Formula	Symmetry	System	Theory	Remark	Atomic volume [Å3/atom]	observed
TiTaAl2	P2/m, no. 10	-	PBEsol	-	16.5	-
BaCaIrZn6	P3m1, no. 156	-	r2SCAN	-	19.8	-
Ti4Ir2N	Fd-3m, no. 227	-	r2SCAN	-	13.9	-
Ga4SnSb2Se	I-4, no. 82	-	r²SCAN+rVV10	-	27.5	-
Na2LiCaCl5	Cmc21, no. 36	-	r²SCAN+rVV10	-	23.1	-
Ir4CoAl5	P4/mmm, no. 123	under biaxial strain of +2.4% in the (001) plane	PBEsol	-	13.4	-
Pt3PdSi2	Cm, no. 8	-	PET-OMat-S (machine-learned potential)	doubtful	15.7	-
Ba2AgSb	Fm-3m, no. 225	-	r²SCAN+rVV10	-	35.2	-
FePd8Au3	P-1, no. 2	-	r2SCAN	-	15.4	-
CmS	Fm-3m, no. 225	-	r2SCAN	-	22.3	-
beta-quartz-type AlPO4	-	-	r2SCAN	-	14.2	AlPO4 (P3121): volume 12.89 Å³/atom (diffraction)
Y3CoAl3Si2	P-62m	-	N12	-	18.0	-